First-principles data

1. Rh₅Ge₃ (Cmmm), constrained to the Rh₅Sn₃ lattice: N12 electronic density of states near the Fermi level (within about 0.2 eV) 0.539 states/eV per atom
2. Cs₂KMnCl₆ (I4/mmm): r2SCAN+U+rVV10 EFG Vzz (Cs) 2.20 ×10²¹ V/m², η of the EFG at Cs 0.00, Cs quadrupolar coupling constant CQ (absolute value) 0.182 MHz, highest Cs NQR frequency 0.039 MHz, EFG Vzz (K) -1.58 ×10²¹ V/m², η of the EFG at K 0.00
3. low quartz (silicon dioxide), F_O-F_O: r2SCAN relative energy of the most stable configuration found at 3.56 Å separation (q = +2, closest pair set to zero) 0.04 eV, relative energy of the most stable configuration found at 3.58 Å separation (q = +2, closest pair set to zero) 0.06 eV
4. Na₂PdPtO₄ (P2/m): r2SCAN electron mass parallel to the b-axis 1.1 mₑ, effective mass of electrons at an angle of 7° to [101] 1.1 mₑ, effective mass of electrons at an angle of 9° to [101̄] 6.1 mₑ
5. LaRhPtSn₂ (P4/nmm): r2SCAN EFG Vzz (La) 4.18 ×10²¹ V/m², η of the EFG at La 0.01, La quadrupolar coupling constant CQ (absolute value) 20.8 MHz, highest La NQR frequency 4.46 MHz, EFG Vzz (Rh) -1.61 ×10²¹ V/m², η of the EFG at Rh 0.00
6. K₂TlCrBr₆ (P2₁/c): r2SCAN+U+rVV10 net magnetic moment μ 0.00 μB/atom
7. Y3Ni8Pd (R3m): r2SCAN nearest-neighbour spacing d(Ni–Ni) 2.44 Å, Y–Ni nearest-neighbor distance 2.76 Å, Ni–Pd nearest-neighbor distance 2.77 Å
8. AgGa0.1Al0.9O2 (R-3m), random alloy: r2SCAN cell volume per atom 11.1 Å³/atom
9. InGaZnO4 (P2/m), F on O's site next to W on In's site, an ordered alloy: HSE06 (remark: F_O–W_In(+4) may not be converged; W_In(+3) may not be converged) pair binding energy for (F_O-W_In)[4+] formed from F_O[+] + W_In[3+] (positive means attraction) -0.92 eV
10. CaZnSbF (P4/nmm): HSE06 + SOC relaxation-time-normalized electrical conductivity of the undoped crystal parallel to the a axis at 600 K 0.0070 ×10¹⁸ per Ω m s, relaxation-time-normalized electrical conductivity of the undoped crystal parallel to the a axis at 900 K 0.15 ×10¹⁸ per Ω m s
11. AgAuF₄ (silver tetrafluoroaurate) (Immm): r2SCAN+rVV10 shifted to the HSE06 gap absorption threshold for vertical transitions at α = 1 μm⁻¹ 3.61 eV, computed onset energy in excess of the band gap Eg 0.22 eV, absorption threshold for vertical transitions at α = 10 μm⁻¹ 3.74 eV, α at 589 nm (direct transitions only) 0.00 per μm, ideal PCE at 0.5 μm absorber thickness (direct transitions only) 0.8 %
12. Y4GaI5 (C2/m): r2SCAN+rVV10 electron occupation of the 4d subshell per yttrium atom 2.1, occupied Y 4d band center relative to the Fermi level -2.86 eV, electron occupation of the 4s subshell per gallium atom 1.2, occupied Ga 4s band center relative to the Fermi level -6.28 eV, electron occupation of the 4p subshell per gallium atom 2.7, occupied Ga 4p band center relative to the Fermi level -1.49 eV
13. Fr₂NaLiSe₂ (P4̄m2), uniaxial strain ∥ [100]: +3%: PBEsol energy at which optical absorption first reaches 10 per micrometre 3.080 eV, reflectance (589 nm) 19.88 %, n(589 nm) 2.592, Im(ñ) at 589 nm 0.194, n(193 nm) 1.358, Im(ñ) at 193 nm 1.389
14. LaYSe₂ (R3m): r2SCAN+rVV10 plasma energy ħω_p 2.07 eV, rms Fermi velocity ⟨v_F²⟩^(1/2) 4.09 ×10⁵ m/s, ρ0 × λ 48.3 ×10⁻¹⁶ Ω m², minimum plasma frequency 1.65 eV, highest plasma frequency ωp in any direction 2.26 eV, resistivity × MFP along the best axis 42.1 ×10⁻¹⁶ Ω m²
15. C₂₄H₂₄N₂O₁₂ (P1̄): r2SCAN+rVV10 mean C Bader volume 8.8 Å³, mean H Bader volume 3.6 Å³, mean O Bader volume 16.4 Å³, mean N Bader volume 13.5 Å³
16. rhombohedral boron nitride: r2SCAN+rVV10 cell volume per atom 8.8 Å³/atom [expt.: BN (F-43m): volume = 5.91 Å³/atom (diffraction)]
17. LaCu3Mn4O12 (Im-3): r2SCAN+U position of the reflectivity dip 630 nm, reflectance at the dip 20 %
18. Nb₂WCo₉ (P4/mmm): r2SCAN real part of the dielectric constant at a wavelength of 633 nm 12, imaginary permittivity ε″ at 633 nm 54
19. Ho₅ZnIn₄(001) (P4/mmm): r2SCAN surface formation energy 1.28 J m⁻²
20. K₂CrO₂ (P3̄m1): PBEsol formation energy -1.00 eV atom⁻¹
21. CrGeRuO₆ (P4₂nm), 99Ru Mössbauer spectroscopy: r2SCAN Ru IS vs. Ru metal -0.02 mm/s, e²qQ for Ru 0.22 mm/s, EFG Vzz (Ru) 2.88 ×10²¹ V/m², η of the EFG at Ru 0.76
22. RbCeTe2 (R-3m): r2SCAN+rVV10 formation energy -1.67 eV atom⁻¹
23. spinel CdFe2O4 (Fd-3m): r2SCAN+U average self-force constant of Cd 166 N/m, average self-force constant of Fe 219 N/m, average self-force constant of O 185 N/m
24. Ba₃Sc₂Cu₂O₅S₂ (I4/mmm), uniaxial strain ∥ [001]: -0.75%: r2SCAN+D3(BJ)-ATM computed band gap Eg 2.00 eV [expt.: unstrained Ba3Sc2Cu2O5S2 (I4/mmm): band gap = 3.27 eV (powder, diffuse reflectance)]
25. BaWS₄ (Pnma): DD-RSH-CAM with spin-orbit coupling computed excess of the smallest direct bandgap over the fundamental bandgap at the DD-RSH-CAM level 0.17 eV
26. Cd₃SnSe₄ (I4̄2m): r2SCAN (remark: doubtful) electron band mass 0.80 mₑ
27. TaCo₂B (Pnma): r2SCAN shear modulus 135 GPa, modulus of elasticity in tension 350 GPa
28. Bi(0001) [R3̄m]/WN(0001) [P6̄m2] interface: r2SCAN+rVV10 work of interfacial separation 1.74 J m⁻², closest atomic contact across the interface 2.78 Å, contact potential difference -1.44 eV
29. ZnV2O6 (P-1): r2SCAN single-axis rms displacement u_rms (Zn, 298 K) 0.087 Å, single-axis rms displacement u_rms (V, 298 K) 0.071 Å, single-axis rms displacement u_rms (O, 298 K) 0.090 Å
30. Mg₂RhPd (Fm3̄m): r2SCAN (remark: metallic, and in good metals electrons carry most of the heat) ratio of bulk modulus to shear modulus 1.90, vl 5.32 km s⁻¹, transverse speed of sound 2.96 km s⁻¹, average elastic wave velocity vm 3.29 km s⁻¹, ΘD 397 K, κL,min 1.0 W/mK
31. zinc-blende CdTe (F-43m): r2SCAN cell volume per atom 35.3 Å³/atom [expt.: volume = 34.01 Å³/atom (diffraction)]
32. ZnAlBiTe (Cm): PBEsol highest zone-center phonon frequency of the computed cell 301.7 cm⁻¹